Simulation summary

Na2NiMn4Cl13 [P-1] by r2SCAN+U (remark: the magnetic order is undecided) -> largest atomic moment 4.46 μB, magnetisation 0.30 T, lead of parallel spins over the best other order -1 meV per magnetic atom
ordered Hf0.5Zr0.5SSe [P3m1, #156], N substituting for S (NS) (next to 3 Hf), +1% (0001) epitaxial strain, dopant fraction 1/8 by DFT (PBE) (remark: doubtful) -> net spin moment of the cell 0.153 μB, largest spin moment on one atom 0.041 μB
niobium, (001)-plane biaxial strain: +1.5% by MACE-MPA-0 (machine-learned potential) -> volume 18.5 Å³ per atom [expt.: unstrained Nb (Im-3m): volume 18.07 Å³/atom (diffraction)]
BiTeI [P3m1], (11-20) surface by HSE06, with the vacuum from r2SCAN+rVV10 -> surface ionisation energy by HSE06 5.79 eV, surface electron affinity by HSE06 at the most stable face 4.06 eV
NiGa [R-3m] by DFT (PBE) -> theoretical band gap 0.00 eV
Cr7Cs2As6 [C2/m, #12] by DFT (PBE) -> largest atomic moment 2.58 μB, magnetisation 0.00 T, size of the spin polarisation at Fermi level 0.0 %, lead of parallel spins over the best other order -9 meV per magnetic atom
Ag2Fe4Se2S5 [C2], transition: Néel by r2SCAN fit to orders -> Curie-Weiss temperature by the fit to orders -2534 K
ScCoTe [Pnma, #62] by r2SCAN meta-GGA -> density 7.27 g/cm³, cohesive energy 4.24 eV/atom, states at Fermi level 0.267 per eV per atom
CsCl-type titanium aluminide by DFT (PBE) -> density of states within about 0.2 eV of the Fermi level 1.139 states/eV per atom, mean Fermi velocity 2.742 10⁵ m/s
ordered In0.5Ga0.25Al0.25P [I-4, #82] by r2SCAN meta-GGA -> energy of formation -0.50 eV per atom
InB3N4 [R3m, #160], at 3 GPa by DFT (PBE) -> lattice constant a 2.780 Å, lattice constant c 28.63 Å, density 5.285 g/cm³, mean distance to the nearest neighbour 1.596 Å
orthorhombic chromium(II) iodide by r2SCAN+rVV10 -> density 5.07 g/cm³, energy above competing phases -21 meV/atom, cohesive energy 2.81 eV/atom [expt.: CrI2 (phase not stated): density 5.2 g/cm³, cohesive energy 2.65 eV per atom (heats of formation)]